fibrous red phosphorus (P), Pᵢ center by r²SCAN+rVV10 with HSE06 band edges -> no. of unpaired electrons for defect charge +1 0.00, no. of unpaired electrons for defect charge 0 1, no. of unpaired electrons for defect charge -1 0.00
Ba2Sr3As4 in P21/c, Si on As's site, site 4e at 0.0 0.11 0.61, in the growth that favours it most by r²SCAN+rVV10 with HSE06 band edges -> formation energy for E_F in the middle of the band gap 0.48 eV
TmScO2Te in P21/m by r²SCAN shifted to the HSE06 gap (remark: 4f levels left out) -> theoretical optical absorption onset relative to E_g 1.10 eV, direct absorption edge (α = 10 μm⁻¹) 3.86 eV, α at 589 nm (direct transitions only) 0.00 per μm, η_max of an ideal 0.5 μm thick solar cell (direct transitions only) 1.9 %
johachidolite (CaAlB₃O₇) by DFT (r2SCAN) -> ΔH_f -2.96 eV atom⁻¹
Ba3NpS6 in R-3c by r²SCAN+rVV10 -> ΔH_f -2.00 eV atom⁻¹
COTe in R3m by r²SCAN+D3(BJ) -> hole effective mass (harmonic mean over directions) 1.518 m₀
Ti3Nb3Ge4 in Amm2 by DFT (r2SCAN) -> occupation n_4p per Ge atom 3.0, mean energy of the filled germanium 4p states measured from the Fermi level -3.61 eV
U₂Pu₃O₁₀ in C2/m by r²SCAN+U -> magnetic moment at the U site 1.57 μ_B
ScZn₂Al in Amm2 by DFT (r2SCAN) -> average partial charge on scandium by Bader partitioning 1.40 e, average partial charge on zinc by Bader partitioning -0.67 e, average partial charge on aluminum by Bader partitioning -0.06 e
Ba₂Mg₂As₂O in P6₃/mmc by r²SCAN+rVV10 -> K/G 1.62, longitudinal wave speed c_L 4.59 km s⁻¹, v_t 2.68 km s⁻¹, average elastic wave velocity v_m 2.97 km s⁻¹, T_Debye 303 K, minimum lattice thermal conductivity 0.65 W m-1 K-1
K₃Ba₂RuO₆ in C2/m by DFT (r2SCAN) -> volume 17.6 Å³/atom
Ti₃C₂Si MAX phase by DFT (r2SCAN) -> ΔH_f -0.97 eV atom⁻¹
CaAg2F4 in Cmmm by DFT (r2SCAN) -> average electron effective mass 0.53 m₀
NaPdAuO₄ in Imma by r²SCAN shifted to the HSE06 gap -> n_a(589 nm) 2.95, refractive index along the b axis at 589 nm 2.78, c-axis refractive index at 589 nm 2.43
RbHS (rubidium bisulfide) in P2₁/m, lattice parameters set to CsHS values by HSEsol -> theoretical energy gap 3.86 eV
YRh₂Zn₄ in P4₂/mnm by DFT (r2SCAN) -> Zn quadrupolar coupling constant C_Q (absolute value) 15.4 MHz, highest-frequency Zn NQR line 4.43 MHz
NH4PH2Se2 in Cmme by r²SCAN+rVV10 -> E_above_hull 0.0 meV per atom, energy of cohesion 3.04 eV atom⁻¹, mass density 2.53 g/cc
CaGeO₃ (calcium metagermanate) in R3̄ by DFT (r2SCAN) -> r²SCAN bandgap excluding SOC 4.70 eV
Sr₃Cu₂Sn₄ in C2/m by DFT (r2SCAN) -> elastic constant C44 28.7 GPa, elastic constant C55 30.9 GPa, elastic constant C66 25.4 GPa, elastic constant C15 -9.7 GPa, elastic constant C25 -10.4 GPa, elastic constant C35 -12.7 GPa
ErAu in Pm-3m by PBE+D3 -> volume 21.9 Å³/atom; vs measured: volume = 22.08 Å³/atom (diffraction)
AlGa₃GeO₈ in Cm by hybrid DFT (HSE06) -> theoretical energy gap 4.60 eV
SnGeS₂ in Pmn2₁ by r²SCAN and r²SCAN+rVV10 -> ion-clamped dielectric constant 12.0, lattice contribution to the permittivity ε_latt 12.2, index of refraction 3.46, optical birefringence 0.229, R (below E_g) 0.304, α_el 17.0 Å³ per formula unit
SrHAt in P4/nmm by r²SCAN shifted to the HSE06 gap + SOC -> n_∞ 2.17, ion-clamped dielectric constant 4.71, real refractive index (589 nm) 2.29, optical anisotropy Δn in the long-wavelength limit 0.004, birefringence (λ = 589 nm) 0.027, constringence 13
Y6As2SbBi3 in C2/m, -4.5% uniaxial strain along [100] by PET-MAD-S 1.6 (machine-learned potential) -> volume 27.9 Å³/atom